{"formula": "cubic SrVO₃", "case": "+4.5% shear strain between [110] and [001]", "xc": "vdW-DF2", "total magnetic moment per atom [Bohr magnetons per atom]": 0.16}
{"formula": "GaSb₃(PO₄)₆", "sg": "R3", "case": "at 600 K", "xc": "r2SCAN", "a-axis phonon thermal conductivity κph [W/(m·K)]": 1.4, "phonon thermal conductivity along b [W/(m·K)]": 1.4, "lattice part of the thermal conductivity along c [W/(m·K)]": 1.3}
{"formula": "Y₃Ni₆Al₂", "sg": "Im3̄m", "xc": "r2SCAN", "ħω_p [eV]": 2.2, "r.m.s. band velocity at the Fermi level [×10⁶ m/s]": 0.24, "electron–phonon coupling-weighted log-average phonon energy ħω_log [meV]": 19, "ħω̄_2 [meV]": 22, "EPC constant λ × second moment of the phonon energy ⟨ω²⟩ [meV²]": 130, "phonon energy at 50% of the integrated e-ph coupling strength λ [meV]": 19}
{"formula": "Ti₄Mo₂Si₃C₃", "sg": "C2/c", "xc": "r2SCAN", "small-sphere absorption in water over the 400–700 nm range [μm²/μm³]": 13, "small-sphere absorption in water over the 700–1350 nm range [μm²/μm³]": 6.3}
{"formula": "sodium indate (NaInO₂)", "sg": "R3̄m", "case": "p-type carriers", "xc": "r²SCAN with spin–orbit coupling", "peak relaxation-time-normalized power factor at 300 K [×10¹⁰ W/(m K² s)]": 61, "peak relaxation-time-normalized power factor at 600 K [×10¹⁰ W/(m K² s)]": 81, "peak relaxation-time-normalized power factor at 900 K [×10¹⁰ W/(m K² s)]": 84}
{"formula": "Co₂FeSn", "sg": "P4/mmm", "xc": "r²SCAN+SOC", "total magnetic moment per atom [Bohr magnetons per atom]": 1.47, "measured": "Co2FeSn (Fm-3m): saturation moment per atom = 1.295 μB (film, 5 K, magnetometry)"}
{"formula": "Ag₂CdSnS₄", "sg": "Pm", "xc": "r²SCAN with spin–orbit coupling", "remark": "The undoped crystal's own electrons and holes change the coefficient by 10 μV/K or more up to 10²⁰ per cm³ at 300 K, up to 10²⁰ at 600 K and up to 10²⁰ at 900 K, and the second set's often at heavier doping and lower temperature too. Those values, of which some even have their sign reversed, hang on the gap, and on giving electrons and holes the same relaxation time. r2SCAN can close a real gap. HSE06 gives these bands a gap of 0.41 eV", "undoped electrical conductivity over relaxation time along the best-conducting direction at 300 K [×10¹⁸ per Ω m s]": 2.1, "undoped electrical conductivity over relaxation time along the best-conducting direction at 600 K [×10¹⁸ per Ω m s]": 4.4, "undoped electrical conductivity over relaxation time along the best-conducting direction at 900 K [×10¹⁸ per Ω m s]": 7.9, "undoped conductivity-to-relaxation-time ratio in the second most conductive principal direction at 300 K [×10¹⁸ per Ω m s]": 0.91, "undoped conductivity-to-relaxation-time ratio in the second most conductive principal direction at 600 K [×10¹⁸ per Ω m s]": 2.2, "undoped conductivity-to-relaxation-time ratio in the second most conductive principal direction at 900 K [×10¹⁸ per Ω m s]": 3.6}
{"formula": "TiNbGe", "sg": "P6̄2m", "xc": "r2SCAN", "unscreened Drude plasma frequency ħω_p [eV]": 2.03, "minimum unscreened ħω_p over polarizations [eV]": 1.72, "position of the lowest plasmon resonance [eV]": 19.24, "Q_LSP (−ε′/ε″) at 633 nm": 0.15, "solar-weighted absorptance of an optically thick sample [%]": 43, "visible light transmission (VLT) through a 10 nm film [%]": 21}